According to PBEsol, GaAlAsSb (space group R3m) (sheared by +3% between the [11-20] and [0001] axes) has a lowest Γ-point phonon frequency excluding acoustic modes (imaginary reported as negative) of 37.91 cm-1.
According to r2SCAN, TiIrGe(010) (space group Pnma) (film 7.9 angstroms in thickness) has a surface ionization energy of 4.54 eV.
According to r2SCAN, CaAg2F5 (space group Pbcn) has an Ag-4d N(E_F) per eV per Ag atom of 0.34, a Ca-3d N(E_F) per eV per Ca atom of 0.003 and a F-2p N(E_F) per eV per F atom of 0.065.
According to r2SCAN shifted to the HSE06 gap, Rb2SrCeO4 (space group P2/m) has a refractive index at 40° from [001] at a wavelength of 589 nm of 1.80, a b-axis refractive index at 589 nm of 1.88 and a n(589 nm) at 22° from the a axis of 1.94.
At the r2SCAN level, Mg6InAl (space group P4/mmm) shows an elastic tensor component C11 of 74.4 GPa, an elastic tensor component C12 of 33.0 GPa, an elastic tensor component C13 of 32.2 GPa, an elastic tensor component C33 of 74.7 GPa, an elastic tensor component C44 of 26.9 GPa and an elastic tensor component C66 of 28.3 GPa.
At the r2SCAN+rVV10 with HSE06 band edges level, magnesium replacing scandium (MgSc) in ScSb3Te6 (space group R-3m) (growth conditions most conducive to defect formation) shows a defect formation energy of the 0 charge state for E_F at the valence band edge of 0.29 eV and a defect formation energy of the -1 charge state for E_F at the valence band edge of 0.29 eV.
According to r2SCAN, MgHfRhZn (space group F-43m) has a reflectivity at 450 nm of 50 %, a reflectivity at 550 nm of 37 %, a reflectivity at 633 nm of 35 % and a reflectivity at 650 nm of 39 %.
According to WC, Ni2SiO4 (space group Fd-3m) (uniaxial strain ∥ [111]: -1%) has a maximum atom-resolved spin moment of 1.560 μ_B. Measurements on unstrained Ni2SiO4 (Pnma) find an ordered moment of 2.03 μB (for Ni, 2 K, neutron powder diffraction).
At the r2SCAN level, In8Al (space group I4/mmm) shows a magnetic moment of 0.00 μB/atom.
According to N12, β-PbO2(100) (space group P42/mnm) (film 7.5 angstroms in thickness) has a surface EA of 6.99 eV.
According to r2SCAN, Bi in place of Si at the interface of Ti5Si3(0001) on Si(111) (1.95×10¹⁴ per cm²) (remark: a nearly equal site gives another shift; the contact is strongly strained; an idealized interface; this method failed its lab check) has an energy difference ΔE for Si-site substitution in bulk-like Si, measured from the main interface site of 1.24 eV, an energy for Si-site substitution in the sixth atomic plane of Si with respect to the main interfacial site of 1.05 eV, an energy at the substitutional site in the third Si atomic layer relative to the main interface site of 0.43 eV, an energy at the substitutional site in the second Si atomic layer relative to the main interface site of 0.00 eV, an energy on the substitutional site in the first atomic layer of Si relative to the main interface site of 0.02 eV and an energy at the Ti site in bulk Ti5Si3 relative to the main interface site of 1.17 eV.
At the r2SCAN+rVV10 with HSE06 band edges level, P-6m2 GaSe(0001) on C2/m Lu2Si2O7(110) shows a ΔE_v (film relative to the substrate) of 2.37 eV and a ΔE_c (film relative to the substrate) of -2.58 eV.